DFT results

[r²SCAN+SOC] V-Fe-Rh compound VFe2Rh5 (space group Pbam): orbital moments (spins along c, V) = -0.008 μB, orbital moments (spins along a, V) = -0.008 μB
[r²SCAN+U] silver manganese fluoride AgMnF6 (space group P-1), at 300 K: frequency below which heat is carried (50%) = 50 cm-1, frequency below which heat is carried (90%) = 281 cm-1
[r²SCAN+SOC] platinum tin selenide PtSnSe4 (space group P2/m) (remark: The undoped crystal's own electrons and holes change the coefficient by 10 μV/K or more up to 10¹⁸ per cm³ at 600 K and up to 10¹⁹ at 900 K, and the second set's often at heavier doping and lower temperature too. Those values hang on the gap, and on giving electrons and holes the same relaxation time. r2SCAN usually makes a gap too narrow. HSE06 gives these bands a gap of 0.86 eV): undoped conductivity over relaxation time (third, 300 K) = 5.1e-05 ×10¹⁸ per Ω m s, undoped conductivity over relaxation time (third, 600 K) = 0.030 ×10¹⁸ per Ω m s, undoped conductivity over relaxation time (third, 900 K) = 0.35 ×10¹⁸ per Ω m s
[r²SCAN+rVV10] orthorhombic Sb2Se3 (space group Pnma): bulk modulus = 27 GPa [experimental value: bulk modulus 32.7 GPa (powder, pressure-volume equation of state)]
[r²SCAN] Lu-Cu-Al compound LuCu4Al (space group Cmmm): reflectance (450 nm) = 41 %, reflectance (550 nm) = 63 %, reflectance (633 nm) = 76 %, reflectance (650 nm) = 78 %
[PBEsol+DMFT] SnAl2GaRhSc3Ge (space group Ima2): largest lasting moment of a d shell in the paramagnet = 0.018 μB, largest instantaneous moment of a d shell = 1.154 μB, mass enhancement of the quasiparticles = 1.009
[r²SCAN+rVV10] P63/mmc AuSn(10-11) on P4/nmm Ba2OTe(001) (remark: this method failed a lab check: work of separation): work of separation = 0.760 J/m²
[HSE] Zn2SiTe4 (space group I-4): calculated band gap = 1.61 eV
[r²SCAN] holmium nickel silicide Ho2Ni3Si5 (space group Ibam): states at the Fermi level = 0.24 per eV per atom
[HSE06+SOC] chalcopyrite SnCdAs2 (space group I-42d), n-type conduction: Seebeck coefficient at 300 K (doping 1e+18 per cm³) = -90 μV/K, Seebeck coefficient at 300 K (doping 1e+19 per cm³) = -33 μV/K
[r²SCAN] Sc-Zr-Fe compound Sc2ZrFe (space group Cmcm) (remark: metallic, and in good metals electrons carry most of the heat): bulk over shear modulus = 2.18, longitudinal sound speed = 5.01 km/s, transverse sound speed = 2.67 km/s, mean sound speed = 2.99 km/s, Debye temperature = 325 K, minimum lattice thermal conductivity = 0.77 W/(m K)
[r²SCAN+rVV10] Li-Cd-Bi compound LiCdBi (space group Pnma): formation energy = -0.27 eV/atom
[r²SCAN+rVV10] MnPd(110) (P4/mmm) covered by Bi(0001) (R-3m): work of separation = 1.37 J/m², shortest distance across = 2.91 Å, contact potential = -0.13 eV
[SevenNet-0 (machine-learned potential)] cesium titanium selenide CsTiSe2 (space group C2/c): elastic Debye temperature = 115.8 K
[r²SCAN+U shifted to the HSE06 gap] Mn4O(PO4)2 (space group P21/c): refractive index at long wavelengths = 1.75, electronic permittivity = 3.06, refractive index at 589 nm = 1.77, birefringence at long wavelengths = 0.010, birefringence at 589 nm = 0.010, Abbe number = 48
[r²SCAN] CaLaY2Co (space group P4/mmm): quadrupole coupling size (Co) = 44.9 MHz, highest NQR line (Co) = 9.63 MHz
[r²SCAN+U] manganese platinum oxide Mn2Pt2O7 (space group Fd-3m): rms displacement along one axis at 0 K (Mn) = 0.043 Å, rms displacement along one axis at 0 K (Pt) = 0.024 Å, rms displacement along one axis at 0 K (O) = 0.054 Å
[r²SCAN+rVV10] cesium cobalt americium sulfide CsCoAmS3 (space group Cmcm): states at Fermi level with spin-orbit coupling = 0.49 per eV per atom
[r²SCAN+U shifted to the HSE06 gap] lanthanum nickel aluminum oxide La2NiAlO6 (space group C2/m): calculated onset above band gap = 0.23 eV, onset of direct absorption at 10 per μm = 2.92 eV, direct absorption at 589 nm = 0.00 per μm, efficiency of an ideal solar cell 0.5 μm thick by direct absorption = 15.4 %
[r²SCAN] ZnTi4PN2 (space group P-6m2): electrons per atom (filled shells, Ti 3d) = 2.8, band centre from the Fermi level (filled shells, Ti 3d) = -2.61 eV, electrons per atom (filled shells, Zn 3d) = 9.9, band centre from the Fermi level (filled shells, Zn 3d) = -6.83 eV, electrons per atom (filled shells, P 3p) = 3.7, band centre from the Fermi level (filled shells, P 3p) = -3.78 eV
[r²SCAN] VCrC (space group P3m1): plasma frequency = 3.77 eV, rms Fermi velocity = 3.19 ×10⁵ m/s, resistivity times mean free path = 11.6 ×10⁻¹⁶ Ω m², lowest plasma frequency = 3.48 eV, highest plasma frequency = 4.30 eV, resistivity times mean free path along best axis = 9.32 ×10⁻¹⁶ Ω m²
[r²SCAN+rVV10] C6H14N8O10S (space group C2/c): electron mass (along b) = 4.2 m_e, electron mass (at 11° from the normal to the bc plane) = 36 m_e
[r²SCAN+U] NaFe2HP2O8 (space group P-1): mean on site force constant (Na) = 43 N/m, mean on site force constant (Fe) = 180 N/m, mean on site force constant (H) = 205 N/m, mean on site force constant (P) = 1016 N/m, mean on site force constant (O) = 357 N/m
[r²SCAN] Sc-Fe-Ag compound Sc8Fe2Ag (space group Imm2): shear modulus = 28.0 GPa, Young's modulus = 73.6 GPa, Poisson ratio = 0.31, density = 4.19 g/cm³, hydrostatic bulk modulus = 65.7 GPa, universal anisotropy index = 0.57
[r²SCANh] ScOI (space group C2/m): calculated band gap = 3.03 eV
[HSE] wurtzite AlN, Ge atom occupying an Al lattice site paired with a Ga atom occupying an Al lattice site (remark: shallow levels aren't counted): highest stable charge = 1 e, lowest stable charge = -1 e
[r²SCAN+rVV10] C34H35N3O2 (space group P1): hole mass (along a) = 3.7 m_e, hole mass (along b) = 24 m_e
[r²SCAN] Zr2Pt9Cu (space group P4/mmm): elastic constant (C11) = 324 GPa, elastic constant (C12) = 189 GPa, elastic constant (C13) = 200 GPa, elastic constant (C33) = 317 GPa, elastic constant (C44) = 113 GPa, elastic constant (C66) = 99.1 GPa
[r²SCAN] Ta2Nb4W (space group P-1): states at the Fermi level = 1.14 per eV per atom
[MACE-MPA-0 (machine-learned potential)] Nb-Mo-Ru compound Nb4Mo3Ru (space group Pmmm): lowest optical phonon at the zone centre (negative if imaginary) = 100.6 cm⁻¹
[r²SCAN+rVV10] C11H8O3 (space group P-1): mean Bader charge (C) = 0.27 e, mean Bader charge (H) = 0.08 e, mean Bader charge (O) = -1.19 e
[r²SCAN] Zr-V-Fe compound Zr5VFe4 (space group P4/mmm): electrons per atom (filled shells, Zr 4d) = 3.2, band centre from the Fermi level (filled shells, Zr 4d) = -2.01 eV, electrons per atom (filled shells, V 3d) = 3.8, band centre from the Fermi level (filled shells, V 3d) = -1.53 eV, electrons per atom (filled shells, Fe 3d) = 6.9, band centre from the Fermi level (filled shells, Fe 3d) = -1.57 eV